Simulation summary

* tetragonal InNi2La2 (P4/mbm, #127): r2SCAN electronic density of states at the Fermi level N(EF) 0.69 per eV per atom
* Au4Sn3Bi (Cmmm): r2SCAN imaginary dielectric function ε2 (interband only) at 3 eV 5.2, imaginary dielectric function ε2 (interband only) at 5 eV 3.0
* tetragonal Al2RhTa (P4/mmm, #123): r2SCAN intraband plasma frequency 4.67 eV, rms band velocity at the Fermi level 6.51 ×10⁵ m/s, resistivity–mean free path product (ρλ) 15.9 ×10⁻¹⁶ Ω m², ħω_p,min 4.46 eV, maximum Drude plasma frequency 4.77 eV, product of resistivity and electron mean free path along the most favourable axis 15.3 ×10⁻¹⁶ Ω m²
* triclinic NpEuBa2O6 (P-1, #2): r2SCAN+U Ba-5d N(EF) per eV per Ba atom 0.014, Eu-5d N(EF) per eV per Eu atom 0.003, Eu-4f N(EF) per eV per Eu atom 4.76, Np-6d N(EF) per eV per Np atom 0.011, Np-5f N(EF) per eV per Np atom 0.23, O-2p N(EF) per eV per O atom 0.032
* rhombohedral InCu2TlCl6 (R-3, #148), neutral Cl-on-In antisite, 40 atoms per supercell: PBEsol (remark: doubtful: the moment doesn't fit the electron count, so bands are partly filled on this k-mesh) theoretical largest energy gap near the Fermi level 1.000 eV, theoretical HOMO-LUMO gap 0.000 eV
* monoclinic Er2Na2B2TeO10 (P21/c, #14): r2SCAN avg. on-site spring constant k of Na 43 N/m, avg. on-site spring constant k of Er 265 N/m, avg. on-site spring constant k of B 625 N/m, avg. on-site spring constant k of Te 770 N/m, avg. on-site spring constant k of O 291 N/m
* triclinic Pu3CdRb2O12 (P-1, #2): r2SCAN+U hull distance 79 meV per atom, crystal density 6.15 g/cc
* tetragonal Pt2Sc2Ca (I4/mmm, #139): r2SCAN CIELAB lightness L* 74, colour parameter a* 0.00, b* coordinate in CIELAB colour space 16, metric chroma C*ab 16
* orthorhombic Au2Se3O10 (Cmc21, #36), substitutional Co impurity at the Au site: r2SCAN+rVV10 with HSE06 band edges ε(+1/0) − Ev 0.73 eV, Ec − ε(+1/0) 1.94 eV, ε(0/-1) − Ev 2.36 eV
* orthorhombic BiIn3AuNa (Cmcm, #63): r2SCAN atomic volume 25.9 Å^3/atom
* rhombohedral WS2 (R-3m, #166): rev-vdW-DF2 atomic volume 17.7 Å^3/atom; vs experiment: WS2 (R3m): volume 17.74 Å³/atom (diffraction)
* MoP2(021) with a LaPt2(100) overlayer: r2SCAN+rVV10 work of separation 2.47 J m⁻², shortest distance across the interface 2.21 angstrom, ΔΦ (LaPt2 relative to MoP2) -0.787 eV
* cubic AuNi4Hf (F-43m, #216): RPA@r2SCAN heat of formation -0.39 eV/atom
* monoclinic Zn2BO4H (10-1) (P21, #4), terminated by OH over Zn, from the bulk band edges: r2SCAN CBM depth below vacuum 2.05 eV
* tetragonal TaP (I41md, #109): r2SCAN unit-cell parameter a 3.323 angstrom, lattice parameter c 11.42 angstrom, crystal density 11.16 g/cc, mean distance to the closest neighbouring atom 2.527 angstrom, minimum pair distance r_min around Ta sites 2.527 angstrom; vs experiment: a = 3.318, c = 11.347 Å (body-centered tetragonal), density 11.1 g/cm³ (given as specific gravity)
* YGaI (P-3m1): r2SCAN+rVV10 threshold photon energy ħω_ib for interband absorption 0.61 eV, solar absorptance αs (opaque) 62 %, visible light transmittance of a 10 nm film 37 %, hyperbolic window width 0.00 eV, avg. Im ε_inter for λ from 800 to 2500 nm 5.4